DFT results

Formula, Symmetry, Case, Functional, Atomic volume [Å³/atom], observed
Ta2TiWC2, P3m1, -, MACE-MPA-0 (machine-learned potential), 13.2, -
RbMnF4, P21/c, -, r2SCAN+U, 15.3, "volume = 15.33 Å³/atom (293 K, diffraction)"
m-LaNbO4, -, under biaxial strain of -2.4% in the (001) plane, DFT-PBEsol, 13.2, unstrained LaNbO4 (C2/c): volume = 13.85 Å³/atom (diffraction)
Ca2Zr3O8, C2/m, -, DFT (r2SCAN), 14.3, -
Ba2CuS2Br2, I4/mmm, -, rev-vdW-DF2, 27.1, -
BaZrSe3, Pnma, -, r2SCAN+rVV10, 27.4, -
SrNb2O6, C2/c, -, r2SCAN+rVV10, 12.7, SrNb2O6 (P21/c): volume = 13.18 Å³/atom (diffraction)
V2CrRh5, Amm2, ordered Amm2 structure with 50% unlike-atom pairs, DFT (r2SCAN), 13.2, -
WSTe, P-3m1, under biaxial strain of +2.4% in the (0001) plane, PET-MAD-S 1.6+D3(BJ) (machine-learned potential), 22.3, -
Ba2MnPt3Sn4, P-4m2, -, DFT (r2SCAN), 24.6, -
C, Fd-3m, +1.2% uniaxial strain along [111], AIREBO (force field), 5.7, "unstrained C (Fd-3m): volume = 5.67 Å³/atom (323 K, diffraction)"
Hf6IrAl2, P-62m, -, DFT (r2SCAN), 20.1, -
KAuAl2O4, P-3m1, 2 + 2 superlattice, DFT-PBEsol, 10.9, -
Cu2ZnSiTe2Se2, C2, -, hybrid DFT (HSE06), 24.2, -
L21 MnRh2Al, -, -, DFT (r2SCAN), 13.6, -
MoAs, P-6m2, -, r2SCAN+rVV10, 16.1, -